Computed values

PET-OMAD-S+D3(BJ) (machine-learned potential) gives a two-dimensional (2D) nanosheet of ordered W$_{0.5}$Mo$_{0.5}$SSe (Pm, no. 6) (2L) an energy of cleavage of 0.92 J m⁻².
DD-r2SCANH with spin-orbit coupling gives AgBa$_{2}$ClO$_{2}$ (R-3m, no. 166) an E$_{g}$^dir − E$_{g}$ (DD-r2SCANH) of 0.02 eV.
r²SCAN predicts that AcIrGaSn2 (P4/nmm) (no spin) has a mass density of 9.97 g cm⁻³, a cohesion energy of 4.65 eV/atom and a DOS(E$_{F}$) of 0.359 per eV per atom.
r2SCAN+rVV10 predicts that RaInSn$_{4}$ intermetallic (P6/mmm, no. 191) has an α$_{sol}$ (flat surface) of 29 %, a −ε′/ε″ (633 nm) of 0.52, a reflectance R at λ = 633 nm of 68 %, a visible light transmittance of a film 10 nm thick of 23 %, a reflectivity difference ΔR between polarisations at λ = 633 nm of 31 points and a principal plasma energy ratio ħω_p,mid/ħω_p,max of 1.
phonons alone in PBEsol, at 300 K predicts that SrPd2P2 (I4/mmm) has an electron mean free path at 300 K of 7.6 nm.
vdW-DF-cx predicts that ClINbS$_{2}$ (P-1, no. 2) has a mass density of 4.29 g cm⁻³ and an energy above the convex hull of competing phases of 6 meV per atom.
HSE06 gives NaZn2AlO4 (I-4) a computed E$_{g}$ of 3.86 eV.
r²SCAN predicts that the strontium bismuth telluride SrBi$_{7}$Te$_{2}$ (R-3m, no. 166) has a mass density of 8.50 g cm⁻³, an energy above the convex hull of competing phases of 144 meV per atom, a cohesion energy of 2.54 eV/atom and a DOS(E$_{F}$) of 0.60 per eV per atom.
Measurements on CdUO4 (Cmmm) find a volume of 14.09 Å³/atom (diffraction). r²SCAN gives alpha-cadmium monouranate an atomic volume of 12.6 A^3/atom.
LDA predicts that the magnesium platinum antimonide MgPtSb (F-43m, no. 216) (fixed YPtSb cell) has a near-Fermi-level density of states (DOS, window half-width ≈ 0.2 eV) of 0.425 states/eV per atom and a mean Fermi velocity ⟨v$_{F}$⟩ of 7.600 10⁵ m/s.
EAM (force field) gives CsCl-type MgPd (Pm-3m, no. 221) an elastic stiffness c11 of 93.07 GPa, an elastic stiffness c12 of 102.1 GPa and an elastic stiffness c44 of 72.29 GPa.
r2SCAN+rVV10 with independent particles and HSE06's gap, where absorption reaches 1 per μm gives B2S3 (P63/m) (remark: by direct transitions alone, 0.14 eV above the indirect gap) a photon energy at which the absorption coefficient reaches 1 μm⁻¹ of 3.02 eV.
linear response in PBEsol gives NbGa$_{3}$ intermetallic (I4/mmm, no. 139) an electron-phonon coupling parameter λ$_{el}$-ph of 0.12.
r2SCAN+rVV10 predicts that Ba3SbBr3 (Pm-3m) has a mass density of 4.19 g cm⁻³, an energy above the convex hull of competing phases of 69 meV per atom and a cohesion energy of 4.06 eV/atom.
HSE06 gives the strontium silver phosphide SrAgP (P6$_{3}$/mmc, no. 194) a computed minimum direct energy gap of 0.61 eV and a mass density of 5.32 g cm⁻³.
r²SCAN gives ScZrBeAl3 (R-3m) (remark: the magnetic order is undecided) a largest site-resolved magnetic moment of 0.08 μB, a magnetization of 0.03 T, an unsigned degree of spin polarisation at E$_{F}$ of 14 % and an energy advantage of parallel spin alignment over the best alternative arrangement of 0.0 meV per magnetic atom.
HSE06 predicts that Br$_{2}$ClI (P2$_{1}$/m, no. 11) has a computed E$_{g}$ of 2.28 eV.
r²SCAN predicts that the barium manganese arsenide Ba$_{2}$Mn$_{3}$As$_{4}$ (Imm2, no. 44) has an atomic volume of 24.4 A^3/atom.
Experimentally, unstrained SrSe (NaCl structure, Fm-3m) has a smallest direct gap of 4.47 eV (2 K, at X). GW (G0W0 from PBE) gives rock-salt strontium monoselenide (biaxially strained by -1.5% in the (001) plane) a computed direct gap E$_{g}$,dir of 4.019 eV.
r2SCAN+D4 gives BiAl2Te2 (R-3m) a net magnetic moment μ of 0.00 μB per atom.
PBEsol gives CNbPV (R3m, no. 160) a Debye temperature from elastic wave velocities of 607.5 K.
PBE predicts that ordered Sc$_{0.5}$Ga$_{0.25}$Al$_{0.25}$N (P3m1, no. 156) (under 3 GPa pressure) has a lowest zone-centre optic mode frequency (negative when imaginary) of 97.20 cm^-1.
r²SCAN predicts that AlB$_{4}$NO$_{6}$ (P6$_{3}$mc, no. 186) has an atomic volume of 7.5 A^3/atom.
PET-MAD-S 1.6 (machine-learned potential) gives AuAg$_{2}$Cd intermetallic (P-3m1, no. 164) an incompressibility of 90 GPa.
r²SCAN predicts that Be$_{2}$Se$_{4}$Si (I-4, no. 82) has an E$_{form}$ of -0.71 eV/atom.
HSE06 predicts that the calcium cadmium sulfide Ca$_{3}$CdS$_{4}$ (Pm-3m, no. 221) has a computed minimum direct energy gap of 1.48 eV.
r2SCAN+rVV10 predicts that iron orthotantalate (P-42$_{1}$m, no. 113) has an atomic volume of 11.0 A^3/atom.
r2SCAN+rVV10 predicts that Au$_{2}$K$_{6}$O$_{4}$Si (F-43m, no. 216) has a net magnetic moment μ of 0.00 μB per atom.
r²SCAN predicts that Al4PSb3 (R3m) has a mass density of 3.855 g cm⁻³, a mean distance to the closest neighbouring atom of 2.556 Å, a cell length a of 4.246 Å, a c of 41.72 Å and an average nearest-neighbor distance at the 4-coordinate Sb site of 2.641 Å.
PBEsol+DMFT at 600 K, paramagnetic predicts that the radium silver oxide RaAgO$_{2}$ (P4/mmm, no. 123) (double counting: following, kelvin: 600) has a PM-state E$_{gap}$ (DMFT) of 0.0 eV, a DMFT mass renormalization of 1.0, a coefficient of the T-linear electronic heat capacity per formula unit in DMFT of 1.5 mJ/(mol K²), a largest long-time local moment (z component, paramagnetic DMFT) of 0.0 μB and a largest unscreened (instantaneous) local moment along one axis within DMFT of 0.58 μB.
SevenNet-l3i5 (machine-learned potential) gives AlB2-type NbB2 (P6/mmm) (at 2 GPa) an atomic volume of 9.3 A^3/atom.
PBEsol predicts that the beryllium tin fluoride BeSnF$_{4}$ (Pmn2$_{1}$, no. 31) has an atomic volume of 14.4 A^3/atom.